We ran PET-OMat-S (machine-learned potential) on Al2Cu3Mo [P4/mmm] (remark: without LO-TO splitting) and found that its highest phonon wavenumber at q = 0 (without LO–TO splitting) is 292 cm^-1.
When O4W2Zn [Fd-3m] is calculated with PET-MAD-S 1.6 (machine-learned potential) (remark: without LO-TO splitting), the highest phonon wavenumber at q = 0 (without LO–TO splitting) is 714 cm^-1.
We ran r2SCAN on Na2HoMoO4(PO4) [Ibca] (remark: without LO-TO splitting) and found that its highest phonon wavenumber at q = 0 (without LO–TO splitting) is 1150 cm^-1.
We ran LDA on PbSe [P3m1] (remark: without LO-TO splitting) and found that its highest phonon wavenumber at q = 0 (without LO–TO splitting) is 116 cm^-1. When PbSe (NaCl type, Fm-3m) is measured, the zone-centre TO phonon is 44 cm⁻¹ (77 K).
We ran HSE06 on BiCu2LiS4 [I-42m] (remark: without LO-TO splitting) and found that its highest phonon wavenumber at q = 0 (without LO–TO splitting) is 379 cm^-1.
We ran r2SCAN+U on Au2F8Fe [P21/c] (remark: has imaginary modes; without LO-TO splitting) and found that its highest phonon wavenumber at q = 0 (without LO–TO splitting) is 564 cm^-1.
We ran r2SCAN+U on CoCuO8P2 [P21/m] (remark: without LO-TO splitting) and found that its highest phonon wavenumber at q = 0 (without LO–TO splitting) is 1164 cm^-1.
When ZnBeSe2 [P-4m2] is calculated with r2SCAN (remark: without LO-TO splitting), the highest phonon wavenumber at q = 0 (without LO–TO splitting) is 513 cm^-1.
When MoFeSi [F-43m] is calculated with r2SCAN (remark: without LO-TO splitting), the highest phonon wavenumber at q = 0 (without LO–TO splitting) is 361 cm^-1.
We ran PBEsol on L12 MnPt3 [Pm-3m] (+1.6% biaxial strain in the (110) plane) (remark: without LO-TO splitting) and found that its highest phonon wavenumber at q = 0 (without LO–TO splitting) is 209 cm^-1.
When In2La4O [I4/mmm] is calculated with PBEsol (remark: without LO-TO splitting), the highest phonon wavenumber at q = 0 (without LO–TO splitting) is 343 cm^-1.
We ran r2SCAN on PrCuS2 [P21/c] (remark: without LO-TO splitting) and found that its highest phonon wavenumber at q = 0 (without LO–TO splitting) is 305 cm^-1.
We ran PBEsol on AlAsGaSb [R3m] (+4.5% shear strain between [11-20] and [0001]) (remark: without LO-TO splitting) and found that its highest phonon wavenumber at q = 0 (without LO–TO splitting) is 357 cm^-1.
We ran r2SCAN on BiGaMg2O6 [R3] (-3% biaxial strain in the (10-10) plane) (remark: without LO-TO splitting) and found that its highest phonon wavenumber at q = 0 (without LO–TO splitting) is 678 cm^-1.
We ran r2SCAN on In7Pt3 [Im-3m] (remark: without LO-TO splitting) and found that its highest phonon wavenumber at q = 0 (without LO–TO splitting) is 185 cm^-1.
We ran r2SCAN on potassium tetrafluoroberyllate [Pnma] (remark: without LO-TO splitting) and found that its highest phonon wavenumber at q = 0 (without LO–TO splitting) is 877 cm^-1.
When AgF6GeTl [P312] is calculated with PBEsol (remark: without LO-TO splitting), the highest phonon wavenumber at q = 0 (without LO–TO splitting) is 567 cm^-1.
We ran r2SCAN+rVV10 on NiC6N2H4Br2 [Pmc21] (remark: without LO-TO splitting) and found that its highest phonon wavenumber at q = 0 (without LO–TO splitting) is 3221 cm^-1.
When BeMn4Se2Te3 [Cm] (on the lattice of BeCd4Se2Te3) is calculated with PBEsol (remark: without LO-TO splitting), the highest phonon wavenumber at q = 0 (without LO–TO splitting) is 409 cm^-1.
We ran r2SCAN on CdO [Fm-3m] (-1.2% biaxial strain in the (001) plane) (remark: without LO-TO splitting) and found that its highest phonon wavenumber at q = 0 (without LO–TO splitting) is 296 cm^-1. In the lab, unstrained CdO (rocksalt, Fm-3m) shows a highest zone-centre phonon of 262 cm⁻¹ (infrared measurements).
We ran r2SCAN+U on β-chromium phosphate (remark: without LO-TO splitting) and found that its highest phonon wavenumber at q = 0 (without LO–TO splitting) is 1201 cm^-1.
We ran MACE-MPA-0 (machine-learned potential) on Au2LaZn2 [I4/mmm] (+1.5% uniaxial strain along [001]) (remark: without LO-TO splitting) and found that its highest phonon wavenumber at q = 0 (without LO–TO splitting) is 139 cm^-1.
When Co4Ni [Immm] (+2.4% biaxial strain in the (100) plane, other dimensions held) is calculated with PBEsol (remark: without LO-TO splitting), the highest phonon wavenumber at q = 0 (without LO–TO splitting) is 229 cm^-1.
When AgAuNi2 [Fm-3m] (on the lattice of Ni2AuSn) is calculated with r2SCAN (remark: without LO-TO splitting), the highest phonon wavenumber at q = 0 (without LO–TO splitting) is 191 cm^-1.